| Crystal | Symmetry | Case | Theory | Remark | Result | observed |
|---|---|---|---|---|---|---|
| pyrochlore O₇Tm₂V₂ | - | - | r2SCAN+U shifted to the HSE06 gap | 4f levels left out | refractive index at long wavelengths 2.29; electronic permittivity 5.22; refractive index at 589 nm 2.41; onset of direct absorption at 1 per μm 2.73 eV; theoretical onset above band gap 0.64 eV; onset of direct absorption at 10 per μm 2.82 eV | - |
| C₂₀H₁₅ClN₂O | P1̄ | - | r2SCAN+rVV10 | - | distance to the next valence band 0.20 eV | - |
| anti-Ruddlesden-Popper Ca₄OSb₂ | I4/mmm | conduction-band electrons | r2SCAN + spin-orbit coupling | - | highest power factor over relaxation time (300 K) 2.8 ×10¹⁰ W/(m K² s); highest power factor over relaxation time (600 K) 9.1 ×10¹⁰ W/(m K² s); highest power factor over relaxation time (900 K) 21 ×10¹⁰ W/(m K² s) | - |
| amorphous As₃₅Ge₃₄S₃₁ | - | - | r2SCAN with HSE06's shift | a learned potential made the glass; this method failed a lab check: Tauc gap, between like materials | theoretical Tauc gap 0.852 eV | - |
| digallium pentatelluride | I4/m | Pb_{Te} (4-fold site), substitution level 1/20 | TASK | - | theoretical widest gap near the Fermi level 1.601 eV; theoretical gap between filled and empty levels 1.601 eV | Ga2Te5 (I4/m): smallest direct gap 1.36 eV (film, optical absorption corrected for scattering) |
| ScOBr/Sb₂Te₃ van der Waals heterostructure | - | - | r2SCAN+rVV10 | - | binding energy 10.8 meV/Å²; spacing 3.60 Å; interface dipole -0.0656 eV | - |
| LaSc2S3 | P-3m1 | - | r²SCAN | - | nearest neighbours (Sc–S) 2.59 Å; nearest neighbours (La–S) 2.93 Å | - |
| Mg₃Zr₅ | Pmm2 | - | r²SCAN | - | mean Bader charge (Mg) 1.00 e; mean Bader charge (Zr) -0.58 e | - |
| CuNiRu | Imm2 | [010] axis strained by +2.4%, remaining dimensions unchanged | GGA-PBEsol | - | density of states within about 0.2 eV of the Fermi level 1.586 states/eV per atom; mean Fermi velocity 2.013 10⁵ m/s; energy relative to the unstrained cell 5.462 meV/atom; uniaxial stress, positive in tension 6.367 GPa | - |
| Ag12AlSn3 | P4/mmm | - | r²SCAN | - | electrons per atom (filled shells, Sn 5p) 3.2; band centre from the Fermi level (filled shells, Sn 5p) -3.34 eV | - |
| Cd2SiO4 | I4/mmm | - | MACE-MPA-0 (machine-learned potential) | - | lowest optical phonon at the zone centre (negative if imaginary) 96.78 cm⁻¹ | - |
| 3C-Ag(100) on top of trigonal SrZn₂As₂(101̄1) | - | - | r2SCAN+rVV10 with HSE06 band edges | this method failed a lab check: a barrier's change between two metals on one substrate | electron barrier 0.721 eV; hole barrier 0.366 eV | - |
| Fe5IrSi2 | P-4m2 | - | r²SCAN | - | shear modulus 64 GPa | - |
| C₂₂H₂₈N₄O₆ | P1̄ | - | r2SCAN+rVV10 | - | volume 8 Å³/atom | - |
| Sc2InIrO8 | Cmmm | at 600 K | r²SCAN | - | cubic forces at classical thermal displacements percent of harmonic 22; four phonon percent of heat carrying phonons scattering 13; tunnelling percent of conductivity 10 | - |
| CuF₁₄In₂Sb | P1̄ | - | HSE06+D3 | - | magnetic moment 0.0 μB/atom | - |